When a chemically disordered alloy of GdV$_{0.75}$Cr$_{0.25}$O$_{3}$ (Pnma, No. 62) is calculated with r2SCAN+U, the mean absolute spin magnetic moment within Gd atomic spheres is 6.84 μB, the mean absolute spin magnetic moment within V atomic spheres is 1.51 μB and the mean absolute spin magnetic moment within Cr atomic spheres is 2.43 μB.
We ran r2SCAN on hexagonal AuBaIn (P-62m, No. 189) and found that its average Bader charge of Ba is 1.24 e, its average Bader charge of Au is -1.17 e and its average Bader charge of In is -0.07 e.
When orthorhombic Ba$_{5}$In$_{4}$S$_{7}$Te$_{4}$ (Imm2, No. 44) is calculated with optB86b-vdW, the average volume per atom is 31.4 Å3/atom. Experiment gives Ba5In4S7Te4 (Imm2) a volume of 31.43 Å³/atom (293 K, diffraction).
We ran LAK on cubic AcAs (Fm-3m, No. 225) and found that its heat of formation is -1.69 eV per atom.
When a-Mg$_{2}$Y$_{2}$O$_{5}$ in contact with 4H-SiC is calculated with r2SCAN with hybrid band edges (remark: a learned potential made the glass; this method failed a lab check: barrier for electrons), the conduction-edge offset (insulator relative to the semiconductor) is 0.00600 eV.
When orthorhombic AgBaCa$_{3}$Zn (Imm2, No. 44) is calculated with MS-B86bl (remark: doubtful: it includes the strain energy of another functional's geometry), the energy relative to the composition-weighted average of BaCa$_{3}$Zn$_{2}$ and BaCa$_{3}$Ag$_{2}$ in their P4mm forms is 4.343 meV atom⁻¹.
When monoclinic N$_{5}$Zr$_{4}$ (C2/m, No. 12) is calculated with r2SCAN, the intraband plasma energy at the r2SCAN level is 2.76 eV, the r2SCAN resistivity of a square wire of width 8 nm at 300 K is 70.6 uOhm cm, the phonon-limited resistivity at 77 K from the Ziman formula (r2SCAN) is 7.21 uOhm cm, the electron mean free time in the Drude model at 300 K is 7.08 fs, the r2SCAN relative temperature coefficient of the electron-phonon resistivity, d(ln ρ)/dT, at 300 K is 0.455 % per K and the resistivity ratio of the least conductive to the most conductive direction at the r2SCAN level is 4.78.
We ran r2SCAN on TbNiGe3 (Cmmm) and found that its imaginary part of the interband dielectric function at 3 eV is 15 and its imaginary part of the interband dielectric function at 5 eV is 11.
When hexagonal Fe$_{6}$Ge$_{6}$Mn (P6/mmm, No. 191) is calculated with r2SCAN, the unscreened Drude plasma energy is 4.54 eV, the minimum unscreened ħω_p over polarizations is 3.55 eV, the lowest volume plasmon energy E$_{p}$ is 18.74 eV, the plasmonic quality factor −ε$_{1}$/ε$_{2}$ at 633 nm is 0.10, the opaque-surface solar absorptance α$_{sol}$ is 41 % and the visible light transmission (VLT) through a 10 nm film is 25 %.
When triclinic Al$_{6}$In$_{17}$O$_{36}$Sb (P1, No. 1) (start: r²SCAN) is calculated with GW (G0W0@r2SCAN), the calculated electronic band gap is 1.86 eV.
We ran r2SCAN on orthorhombic Bi$_{2}$MgSr$_{2}$ (Cmc2$_{1}$, No. 36) and found that its NLO coefficient d$_{powder}$ is 18.7 pm/V, its maximum SHG coefficient d for parallel pump and harmonic polarizations is 31.6 pm/V and its Miller coefficient is 0.026 pm/V.
We ran r2SCAN on orthorhombic BPd$_{6}$ (Fddd, No. 70) and found that its nearest-neighbour Pd–B distance is 2.05 Å.
When hexagonal In$_{2}$RbSe$_{4}$Tl (P-6m2, No. 187) (under biaxial strain of +2% in the (10-10) plane) is calculated with PBEsol, the calculated min. direct gap is 0.967 eV.
When K2SnNbO6 (Fm-3m) is calculated with MACE-MPA-0 (machine-learned potential), the heat of formation is -2.06 eV per atom.
When Cu3Zn2O5 (C2/m) is calculated with r2SCAN+rVV10, the average volume per atom is 9.8 Å3/atom.
When CdSSe (Se content 37.5%)/MgSTe (Te content 68.75%), pseudomorphic on ZnTe(001) is calculated with HSE06 + spin-orbit coupling, the conduction-band edge of the second layer above that of the first layer is 1.48 eV, the valence-band edge of the first layer above that of the second layer is -0.463 eV, the calculated band gap E$_{g}$ of the first layer is 1.67 eV and the calculated band gap E$_{g}$ of the second layer is 2.69 eV.
When AgCd2(PO4)2 (P-1) is calculated with r2SCAN, the average Bader charge of Ag is 1.09 e, the average Bader charge of Cd is 1.44 e, the average Bader charge of P is 3.86 e and the average Bader charge of O is -1.46 e.
We ran r2SCAN + spin-orbit coupling on positive charge carriers (holes) in tetragonal NaRbS (P4/nmm, No. 129) and found that its maximum S²σ/τ at 300 K is 9.1 ×10¹⁰ W/(m K² s), its maximum S²σ/τ at 600 K is 24 ×10¹⁰ W/(m K² s) and its maximum S²σ/τ at 900 K is 33 ×10¹⁰ W/(m K² s).
We ran r2SCAN on monoclinic Ba$_{4}$LaO$_{12}$Pd$_{3}$ (C2/m, No. 12) and found that its second-order elastic constant C$_{11}$ is 150 GPa, its second-order elastic constant C$_{12}$ is 61.0 GPa, its second-order elastic constant C$_{13}$ is 85.1 GPa, its second-order elastic constant C$_{22}$ is 154 GPa, its second-order elastic constant C$_{23}$ is 79.5 GPa and its second-order elastic constant C$_{33}$ is 189 GPa.
We ran r2SCAN on hexagonal Ni$_{5}$P$_{2}$ (P6$_{3}$cm, No. 185) and found that its average Bader charge of Ni is 0.15 e and its average Bader charge of P is -0.38 e.
When triclinic Br$_{8}$Fe$_{2}$MgRb (P1, No. 1) is calculated with r2SCAN+U+rVV10, the m$_{h}$ at 9° to [100] is 5.1 m₀, the hole mass 9° off the (010) normal is 5.3 m₀ and the out-of-plane hole effective mass (⊥ ab) is 47 m₀.
When tetragonal AgBa$_{2}$Pd$_{3}$Sb$_{4}$ (P-4m2, No. 115) is calculated with r2SCAN+rVV10, the color coordinate L* is 67, the CIELAB a* is 18, the CIELAB b* (+ yellow, − blue) is 7 and the C* (CIELAB color) is 20.
When CaSc2S4 (Cmcm) is calculated with r2SCAN, the ion-clamped dielectric constant is 6.82, the RI is 2.61, the n$_{max}$ − n$_{min}$ is 0.055, the optical reflectivity at photon energies below E$_{g}$ is 0.199, the electronic polarizability is 22.9 Å³ per formula unit and the highest infrared-active longitudinal optical mode frequency is 407 cm⁻¹.
When Li on Pb's site in β-PbO (Pbcm) (in the growth that favours it most) is calculated with r2SCAN+rVV10 with HSE06 band edges (remark: further charges may be stable), the formation energy E$_{f}$ of the defect with charge +1 for a Fermi level at the top of the valence band is 1.74 eV, the formation energy E$_{f}$ of the defect with charge 0 for a Fermi level at the top of the valence band is 1.60 eV and the formation energy E$_{f}$ of the defect with charge -1 for a Fermi level at the top of the valence band is 2.08 eV.